r2SCAN meta-GGA gives LaIr2 (Fd-3m) a zero-point volume expansion of 0.20 % of volume, a mean atomic volume V$_{at}$ (T = 300 K) of 19.19 Å³ per atom, a ρ(300 K) of 15.09 g/cm^3, a static bulk modulus B$_{0}$ of 186 GPa, a bulk modulus at 0 K of 184 GPa and a bulk modulus at 300 K of 180 GPa. As measured, LaIr2 (Fd-3m) has a volume of 18.92 Å³/atom (diffraction).